First-principles data

A (010)-oriented surface of monoclinic SnGe5 in P21/m, monoclinic (8.2 Å thick hydrogen-passivated film) was studied in rev-vdW-DF2, where its calculated lowest direct bandgap equals 0.771 eV.
RbScO2 in R-3m was studied in LAK, where its calculated lowest direct bandgap equals 4.291 eV.
Within GW (G₀W₀@r2SCAN), AlBiO3 in C2/m (-1% biaxial strain in the (001) plane) is found to have a calculated lowest direct bandgap of 4.456 eV.
rhombohedral K4CdAs2 in R-3m, rhombohedral (in the K4CdP2 lattice) was studied in HSE06, where its calculated lowest direct bandgap equals 1.506 eV.
Within HSE06, monoclinic Ti2N2O in C2/m, monoclinic (in the Hf2N2O lattice) is found to have a calculated lowest direct bandgap of 2.691 eV.
A (110)-oriented surface of vacancy-ordered double perovskite Cs2ZrCl6 (slab thickness = 14.6 Å) was studied in r2SCAN, where its calculated lowest direct bandgap equals 4.041 eV. In the lab, Cs2ZrCl6 (Fm-3m) shows an optical gap of 4.77 eV (nanostructure, UV-visible absorption onset).
Within PBE0-1/3+SOC, rhombohedral In3GaAl3As7 in R3m, rhombohedral (in the In3GaAl3Sb7 lattice) is found to have a calculated lowest direct bandgap of 0.479 eV.
tetragonal Mg2NaAlSe4 in I-42m, tetragonal (in the Mg2AgAlSe4 lattice) was studied in HSE06, where its calculated lowest direct bandgap equals 3.862 eV.
Within PBEsol+D3, orthorhombic InAl3As3P in Amm2, orthorhombic is found to have a calculated lowest direct bandgap of 1.162 eV.
Within DSH, rhombohedral Li6UO6 in R-3m, rhombohedral is found to have a calculated lowest direct bandgap of 6.504 eV.
wurtzite-derived beta-CuGaO2 (-2.4% uniaxial deformation along [001]) was studied in HSE06, where its calculated lowest direct bandgap equals 1.339 eV and its median of the optical transition energies equals 7.134 eV. As measured, unstrained CuGaO2 (Pna21) has a band gap of 1.47 eV (powder, diffuse reflectance absorption edge).
Within PBE0, monoclinic SnPbSi2O8 in P2/m, monoclinic is found to have a calculated lowest direct bandgap of 3.297 eV.